DFT results

In2Al4AsSb5 (#156), in the Ga2Al4AsSb5 lattice
functional: r²SCAN
avg. NN distance rNN: 2.591 Å
⟨dNN⟩ (In site, 4-fold coordination): 2.719 Å

Cd(H2PO3)2·H2O (P-1)
functional: r2SCAN+rVV10
E_f: -1.46 eV/atom

Zr3Au4 (#139)
functional: r²SCAN
average interband contribution to Im(ε) in the 800–2500 nm range: 21

amorphous 60SiO2-40SrO (mol%)
functional: r2SCAN+rVV10
remark: a learned potential made the glass; this method failed its lab check; its conductivities tend to be low
Allen-Feldman thermal conductivity at 300 K: 0.613 W/(m K)
heat diffusivity at 300 K: 0.319 mm²/s

rock salt sodium fluoride (#225)
functional: optB86b-vdW
E_f: -2.85 eV/atom
measured: formation enthalpy -576.5 kJ/mol, or -2.988 eV/atom (rocksalt, 298 K)

FrK2TaPo4 (#121)
functional: r2SCAN+rVV10
average volume of francium atoms by Bader partitioning: 44.2 Å3
average volume of potassium atoms by Bader partitioning: 24.8 Å3
average volume of tantalum atoms by Bader partitioning: 20.9 Å3
average volume of polonium atoms by Bader partitioning: 59.1 Å3

Y2AuPt3 (#99)
functional: HSE
bulk elastic modulus: 122 GPa

AlN (P42/mnm)
functional: r²SCAN
mean atomic volume: 10.8 Å³/atom
measured: AlN (P63mc): volume 10.43 Å³/atom (diffraction)